Calculated properties

monoclinic N6 Ta1 Ti5 (space group No. 12)
functional: r2SCAN
bulk modulus K: 303 GPa

tetragonal Bi2 Cu2 O2 S1 Se1 (space group No. 99), +2.4% strain applied along the [001] axis
functional: DSH
calculated energy band gap: 1.50 eV
experiment: unstrained BiCuOS0.5Se0.5 (alloy, P4/nmm): band gap 0.89 eV (infrared diffuse reflectance)

melt-quenched amorphous In₅Ge₃₆Se₅₉ (at.%)
functional: r2SCAN+rVV10
remark: a learned potential made the glass; its conductivities tend to be high
glass-limit thermal conductivity at 300 K from Cahill's formula: 0.32 W/(m K)
Cahill–Pohl κ_min(T → ∞): 0.33 W/(m K)
longitudinal wave velocity: 2.58 km s⁻¹
transverse sound speed cT: 1.42 km s⁻¹

CaCuGa (space group Imm2)
functional: r2SCAN
principal component of the electric field gradient at the copper site: 3.68 ×10²¹ V/m²
asymmetry parameter of the electric field gradient at Cu: 0.46
unsigned quadrupole coupling constant (QCC) of Cu: 19.6 MHz
highest nuclear quadrupole resonance frequency of copper: 10.1 MHz
principal component of the electric field gradient at the gallium site: 1.62 ×10²¹ V/m²
asymmetry parameter of the electric field gradient at Ga: 0.96

trigonal Ba1 Ga2 Pd2 Sc1 (space group No. 164)
functional: PET-MAD-S 1.6 (machine-learned potential)
softest optical mode frequency at q = 0 (negative if unstable): 57.69 cm⁻¹

shandite-type Ni3Sn2S2 (space group R-3m)
functional: r2SCAN
principal component of the electric field gradient at the nickel site: -0.80 ×10²¹ V/m²
asymmetry parameter of the electric field gradient at Ni: 0.99
unsigned quadrupole coupling constant (QCC) of Ni: 3.12 MHz
highest nuclear quadrupole resonance frequency of nickel: 1.80 MHz
principal component of the electric field gradient at the sulfur site: -0.37 ×10²¹ V/m²
asymmetry parameter of the electric field gradient at S: 0.00

tetragonal Be2 Ge1 P4 Sn1 (space group No. 82)
functional: r2SCAN
formation energy per atom: -0.31 eV atom⁻¹

trigonal Cl1 F1 Rb1 Tl1 (space group No. 156)
functional: r2SCAN+rVV10
average volume per atom: 26.4 Å^3/atom

hexagonal Al3 Au2 Rh1 Zr3 (space group No. 189)
functional: r2SCAN
calculated band-gap energy (incl. SOC): 0.00 eV

In6PAs5 (space group C222), +3% biaxial strain in the (100) plane
functional: SOGGA11
energy relative to the unstrained structure: 7.375 meV per atom
average in-plane stress (tensile positive): 1.412 GPa

monoclinic Bi1 Sb3 Te6 (space group No. 8)
functional: r2SCAN+rVV10
overall nucleus-to-nucleus thickness of the 2D sheet: 7.45 angstrom
strain ε of the layer when freed from the bulk: -0.5 %
bulk layer spacing d: 10.37 angstrom
min. interlayer contact length: 3.85 angstrom

hexagonal Al1 B2 (space group No. 191)
functional: r2SCAN
root-mean-square displacement of Al along one axis at 298 K: 0.074 angstrom
root-mean-square displacement of B along one axis at 298 K: 0.065 angstrom

tetragonal Al4 Mg4 Y5 (space group No. 87)
functional: r2SCAN
interband contribution to ε2 at 0.5 eV: 74
interband contribution to ε2 at 0.75 eV: 54
interband contribution to ε2 at 1 eV: 47
interband contribution to ε2 at 1.25 eV: 32
interband contribution to ε2 at 1.5 eV: 20
interband contribution to ε2 at 2 eV: 15

cubic Ag1 In5 S8 (space group No. 216)
functional: r2SCAN+SOC
remark: The undoped crystal's own electrons and holes change the coefficient by 10 μV/K or more up to 10¹⁹ per cm³ at 600 K and up to 10²⁰ at 900 K, and the second set's often at heavier doping and lower temperature too. Those values, of which some even have their sign reversed, hang on the gap, and on giving electrons and holes the same relaxation time. r2SCAN usually makes a gap too narrow. HSE06 gives these bands a gap of 0.95 eV
intrinsic S at T = 300 K (DOS scattering model): -609 uV/K
intrinsic S at T = 600 K (DOS scattering model): -259 uV/K
intrinsic S at T = 900 K (DOS scattering model): -161 uV/K

PdSe₂ monolayer/Ti₂CCl₂ interface
functional: r2SCAN+rVV10
Wad (unrelaxed): 0.233 J/m^2
equilibrium interlayer distance deq: 3.256 angstrom
contact work function: 4.632 eV
vacuum-level shift ΔE_vac upon sheet adsorption: 0.103 eV

tetragonal Si5 Sn1 (space group No. 119), external pressure of 3 GPa
functional: r2SCAN
lattice parameter a: 3.927 angstrom
length of lattice vector c: 16.75 angstrom
density: 3.331 g/cm3
mean nearest-neighbour (NN) spacing: 2.381 angstrom
minimum distance from Si to its nearest neighbors: 2.350 angstrom
maximum first-shell Si–neighbour separation r_max: 2.523 angstrom

tetragonal Br5 Fr2 Mn1 (space group No. 107)
functional: r2SCAN+U+rVV10
μ0M: 0.15 T

FeCo4Al5 (space group P4/mmm)
functional: r2SCAN
D(E) averaged from about 0.4 eV below to about 0.4 eV above EF: 0.441 states/eV per atom
DOS spin polarization near EF: -24.62 %
largest local magnetic moment (spin contribution): 0.531 μ_B

Ba8Mo8O23 (space group I4/mmm)
functional: r2SCAN
density: 6.97 g/cm3
energy relative to the most stable decomposition products: 51 meV per atom
cohesive energy Ec: 5.81 eV atom⁻¹
density of states at the Fermi energy: 0.24 per eV per atom

monoclinic Li1 Np1 Pb2 Te4 (space group No. 10)
functional: r2SCAN+rVV10 shifted to the HSE06 gap
refractive index in the long-wavelength limit: 3.41
optical dielectric constant: 11.7
n(589 nm): 3.99
Δn (long-wavelength limit): 0.145
Δn at 589 nm: 0.531
threshold energy for direct absorption of 1 per micrometer: 1.41 eV

rhombohedral Al8 As3 Sr14 (space group No. 148)
functional: r2SCAN
DOS at EF: 0.31 per eV per atom

melt-quenched amorphous SiO₂–ZrO₂–ZnO–TeO₂ (22 mol% SiO₂, 18 mol% ZrO₂, 6 mol% ZnO, 54 mol% TeO₂)
functional: r2SCAN+rVV10
remark: a learned potential made the glass
density: 4.72 g/cm3

cubic Ba2 La1 O6 Ta1 (space group No. 225)
functional: r2SCAN
bulk modulus K: 136 GPa

Hf5AuSn3 (space group P63/mcm), no spin
functional: r2SCAN
density: 12.68 g/cm3
cohesive energy Ec: 5.49 eV atom⁻¹
density of states at the Fermi energy: 0.759 per eV per atom

Co2Sb2O5 (space group I41/a)
functional: r2SCAN+U+rVV10
largest local moment: 2.57 μ_B
μ0M: 0.00 T
energy gain of the FM state over the most stable alternative spin configuration: -28.5 meV per magnetic atom

monoclinic Ba2 O4 Ti1 (space group No. 14), point defect V_Ti, growth conditions most conducive to defect formation
functional: r2SCAN with HSE06 band edges
remark: further charges may be stable
E_f(q = -3, EF = E_VBM): 10.62 eV
E_f(q = -4, EF = E_VBM): 13.64 eV

orthorhombic Li4 N3 Ta1 (space group No. 73)
functional: r2SCAN
principal component of the electric field gradient at the tantalum site: 12.9 ×10²¹ V/m²
asymmetry parameter of the electric field gradient at Ta: 0.35
unsigned quadrupole coupling constant (QCC) of Ta: 992 MHz
highest nuclear quadrupole resonance frequency of tantalum: 210 MHz

baddeleyite-type HfO₂, W_Hf-Ba_Hf
functional: PBE0
remark: the host may rearrange around Ba_Hf–W_Hf(+2)
trap level Et − Ev (+2/+1): 0.91 eV

orthorhombic Ag1 Cs1 Mg1 S2 (space group No. 67), -1.5% isotropic strain within the (010) plane
functional: AM05
average volume per atom: 26.7 Å^3/atom

rhombohedral Hf1 Mg1 Sc2 (space group No. 166)
functional: r2SCAN
absolute value of the spin moment μS at the Sc site (SOC included): 0.21 μ_B

inverse Heusler Fe₂CoGe, +2% isotropic strain within the (110) plane
functional: MS-B86bl
D(E) averaged from about 0.2 eV below to about 0.2 eV above EF: 0.468 states/eV per atom
average vF: 3.806 10⁵ m/s
DOS spin polarization near EF: 25.91 %
largest local magnetic moment (spin contribution): 2.714 μ_B

orthorhombic Co5 Pt1 Ta1 Ti1 (space group No. 25)
functional: r2SCAN
average volume per atom: 12.1 Å^3/atom